Mg2La3In4 [C2/m, no. 12], (110) facet, 9.0 Å thick by r2SCAN => average distance from each atom to its closest neighbor 3.048 Å, distance between the top and bottom atomic planes of the slab 7.317 Å, shortest interatomic distance 2.830 Å
trimanganese tetraoxide (Mn3O4) [I4_1/amd, no. 141] by SCAN => calculated electronic band gap 1.4 eV
CaB2C2 [I4/mcm, no. 140], (100) facet, 5.3 Å thick by HSE06 => conduction band minimum below the vacuum level 2.5 eV
Mg2NbN3 [C2/c, no. 15] by MS2 => heat of formation -1.1 eV per atom
LaBiO2 [Cccm, no. 66] by r2SCAN+rVV10 => density 7.53 g/cm^3, formation energy with respect to competing phases 65 meV per atom, E_coh per atom 5.69 eV per atom, N(EF) 0.13 per eV per atom
C18H16BrFO2 [P1, no. 1] by r2SCAN+rVV10 shifted to the HSE06 gap => n∞ 1.72, clamped-ion dielectric permittivity ε(∞) 2.97, refractive index n (λ = 589 nm) 1.76, long-wavelength Δn 0.132, Δn at 589 nm 0.148, Vd 26
monoclinic lithium metazirconate by MS2 => unit-cell parameter a 5.341 Å, lattice constant b 9.018 Å, lattice parameter c 5.376 Å, lattice angle β 111.78 degrees; vs lab value: a = 5.427, b = 9.031, c = 5.423 Å (powder X-ray diffraction, on the paper's own axes)
Na2LiBiMg2O6 [C2/m, no. 12] by r2SCAN => EFG Vzz (Mg) 0.65 ×10²¹ V/m², asymmetry parameter η of the Mg EFG tensor 0.65, magnitude of the Mg quadrupole coupling constant 3.12 MHz, maximum magnesium nuclear quadrupole resonance (NQR) frequency 0.875 MHz
BeGa2SiAs4 [I-4] by G0W0 from r2SCAN (with r2SCAN's spin-orbit coupling added) => calculated lowest direct G₀W₀ quasiparticle gap including SOC 1.95 eV, calculated offset of the smallest direct gap above the band gap in G0W0 with SOC 0.14 eV
thallium tetrafluoroaluminate (TlAlF4) [I4/mcm, no. 140], holes by r2SCAN with spin–orbit coupling => Seebeck coefficient α for a doping density of 1e+18/cm³ at 600 K 750 μV/K, Seebeck coefficient α for a doping density of 1e+19/cm³ at 600 K 552 μV/K, Seebeck coefficient α for a doping density of 1e+20/cm³ at 600 K 354 μV/K, Seebeck coefficient α for a doping density of 1e+21/cm³ at 600 K 162 μV/K
KBaAg2Te4 [I4mm, no. 107] by r2SCAN+rVV10 => 5s orbital population per Te atom (occupied states) 1.9, centre of gravity of the occupied Te 5s states with respect to the Fermi energy -10.90 eV, 5p orbital population per Te atom (occupied states) 4.7, centre of gravity of the occupied Te 5p states with respect to the Fermi energy -2.41 eV
tetragonal double perovskite Sr2GaSbO6 by r2SCAN => density 6.30 g/cm^3, formation energy with respect to competing phases -13 meV per atom, E_coh per atom 5.07 eV per atom; vs lab value: density 6.22 g/cm³ (tetragonal)
Mg3PdO2(BO3)2 [C2/m] by r2SCAN => stiffness coefficient c44 54.1 GPa, stiffness coefficient c55 102 GPa, stiffness coefficient c66 45.5 GPa, stiffness coefficient c15 -11.7 GPa, stiffness coefficient c25 -11.5 GPa, stiffness coefficient c35 14.6 GPa
CuPt-type In0.5Al0.5P, P = 3 GPa by GW (G0W0 from PBEsol) => calculated lowest direct bandgap 2.518 eV; vs lab value: In0.5Al0.5P (alloy, F-43m): smallest direct gap 2.69 eV (film, 5 K)
SnTiS2Se2 [P-1, no. 2] by LDA => calculated electronic band gap 0.0 eV
Er2SiO4Se [Pbcm, no. 57] by r2SCAN => heat of formation -3.3 eV per atom
Zn2CrO4 [Imma] by r2SCAN+U => volume 10 A^3/atom
LaMgPd2Zn2 [P-3m1, no. 164] by r2SCAN (remark: metallic, and in good metals electrons carry most of the heat) => B/G ratio 2.82, speed of sound (longitudinal) 4.20 km/s, shear wave velocity 2.06 km/s, mean acoustic wave velocity 2.31 km/s, Debye temp. 256 K, minimum lattice thermal conductivity κ_min 0.64 W m⁻¹ K⁻¹
Ni9Ge2Sb [P4/mmm, no. 123] by r2SCAN => lightness (L*) 85, colour parameter a* 0.00, yellowness (b*) 10, C* 10
monetite (calcium hydrogen phosphate) [P1, no. 1] by r2SCAN (remark: signs depend on the cell's orientation) => piezoelectric stress constant (e21) 0.01 C m⁻², piezoelectric stress constant (e22) 0.01 C m⁻², piezoelectric stress constant (e23) -0.07 C m⁻², piezoelectric stress constant (e24) 0.16 C m⁻², piezoelectric stress constant (e25) 0.00 C m⁻², piezoelectric stress constant (e26) -0.04 C m⁻²
Rb2NiVS4 [Fddd, no. 70] by r2SCAN+rVV10 shifted to the HSE06 gap => n∞ 2.30, clamped-ion dielectric permittivity ε(∞) 5.27, refractive index n (λ = 589 nm) 2.42, long-wavelength Δn 0.405, Δn at 589 nm 0.982, optical absorption edge at 1 μm⁻¹ (direct transitions only) 2.05 eV
K3Y2PuO6 [C2/m, no. 12] by r2SCAN => average electron effective mass 31.00 m₀
protactinium pentafluoride (PaF5) [I4/m, no. 87] by r2SCAN+rVV10 => stiffness coefficient c16 4.1 GPa
Cu3Mo2O8(OH)2 [P-1, no. 2] by r2SCAN+U => depth of the other spin channel's band edge below the valence band maximum 0.00 eV, CBM offset between the two spin channels 1.79 eV
CsRb(O2)Cl [Cm, no. 8] by HSE06 => calculated electronic band gap 2.5 eV
half-Heusler yttrium platinum antimonide, temperature: 900, bands: hse06, carriers: holes, doping: 19 by strained cells' stresses (r2SCAN) => longitudinal elastic constant cl (input to AMSET) 178 GPa
CaRhAs [P-62m, no. 189] by r2SCAN => average imaginary part of the interband relative permittivity (800–2500 nm) 19
CaPdPtIn [F-43m, no. 216] by r2SCAN => Ca 3d partial density of states at the Fermi level per eV per Ca atom 0.25, Pd 4d partial density of states at the Fermi level per eV per Pd atom 0.23, Pt 5d partial density of states at the Fermi level per eV per Pt atom 0.31, In 5s partial density of states at the Fermi level per eV per In atom 0.089, In 5p partial density of states at the Fermi level per eV per In atom 0.59
orthorhombic PdF4(100)/cubic MgAl2O4(111) interface by r2SCAN+rVV10 => separation work 2.99 J/m², d_min (film–substrate) 1.81 Å, interface dipole (ID) 5.99 eV
ZrTa2Fe3 [P4/mmm, no. 123], (001) biaxial strain, ε = -1.2% by PBEsol => electronic density of states near the Fermi level (within about 0.2 eV) 0.781 states/eV per atom, spin polarization near the Fermi level 52.93 %, maximum local spin moment 0.831 μ_B, MAE per atom (> 0 for easy axis) -0.097 meV per atom, MAE density (easy axis if positive) -1.092 MJ/m³, orbital moment of the most magnetic element 0.019 μ_B
Zn2RhF8 [C2/m, no. 12] by r2SCAN => stiffness coefficient c11 127 GPa, stiffness coefficient c12 37.5 GPa, stiffness coefficient c13 67.5 GPa, stiffness coefficient c22 169 GPa, stiffness coefficient c23 36.3 GPa, stiffness coefficient c33 118 GPa
MgNi4Sb2 [R-3m, no. 166] by r2SCAN => volume 16 A^3/atom